With r2SCAN meta-GGA, we obtain for ordered YSi₀.₇₅Ge₀.₂₅ (Cm) a mass density of 4.842 g/cm^3, a nearest-neighbor distance averaged over all atoms of 2.737 angstrom, a cell length a of 8.576 angstrom, a lattice parameter b of 7.736 angstrom, a cell parameter along the c axis of 5.716 angstrom and a conventional-cell β of 112.0 degrees. Calculations on the (001) surface plane of Sc-Ru-Pt compound Sc₄RuPt₃ (P4/mmm) (half a layer of Pt termination above Sc, Pt, Sc and Ru) with r2SCAN meta-GGA yield a tensile surface stress τ averaged over in-plane directions of 1.8 N/m. Calculations on the Zr-Ag compound Zr₂Ag (I4/mmm) with optB86b-vdW yield an average volume per atom of 20.9 Å³/atom. When it is measured, the volume is 21.08 Å³/atom (diffraction). With r2SCAN+rVV10, we obtain for C₁₈H₁₂Br₂F₄N₂ (P1̄) an energy above hull (E_hull) of 342 meV per atom, a cohesive energy of 5.01 eV/atom and a mass density of 1.90 g/cm^3. With r2SCAN meta-GGA, we obtain for the La-Pd-Cu compound La₂Pd₂Cu (C2/m) an imaginary dielectric function ε2 (interband only) at 0.5 eV of 73, an imaginary dielectric function ε2 (interband only) at 0.75 eV of 45, an imaginary dielectric function ε2 (interband only) at 1 eV of 32, an imaginary dielectric function ε2 (interband only) at 1.25 eV of 27, an imaginary dielectric function ε2 (interband only) at 1.5 eV of 22 and an imaginary dielectric function ε2 (interband only) at 2 eV of 13. With r2SCAN meta-GGA, we obtain for the (010) surface of MgZn2S3 (Imm2) (5.8 Å film) a surface electron affinity (EA) of 3.61 eV. Calculations on gold indium sulfide (AuInS₂) (R3̄m) with r2SCAN meta-GGA yield an absolute value of the nuclear quadrupole coupling constant of sulfur of 7.14 MHz and a highest pure quadrupole resonance frequency of sulfur of 3.57 MHz. With r2SCAN+U, we obtain for copper magnesium oxide (Cu₅MgO₈) (I4̄m2) an average volume per atom of 10.1 Å³/atom. Calculations on the Nb-Fe-Al compound NbFeAl (Imma) with r2SCAN meta-GGA yield an incompressibility of 162 GPa. Calculations on Sr2MgIn3 (Fmmm) with r2SCAN meta-GGA yield a formation energy from the elements of -0.49 eV/atom. With r2SCAN shifted to the HSE06 gap, we obtain for bismuth aluminum oxide (BiAlO₃) (P4mm) a lowest photon energy with direct absorption coefficient α_dir ≥ 1 μm⁻¹ of 3.57 eV, a calculated onset–gap separation (E_onset − E_gap) of 0.62 eV, a lowest photon energy with direct absorption coefficient α_dir ≥ 10 μm⁻¹ of 4.68 eV, a linear absorption coefficient (direct transitions, 589 nm) of 0.00 per μm and an ideal solar cell efficiency η (thickness L = 0.5 μm, direct absorption) of 0.8 %. Calculations on scandium indium selenide (ScInSe₂) (R3̄m) with r2SCAN meta-GGA yield a formation energy from the elements of -1.36 eV/atom.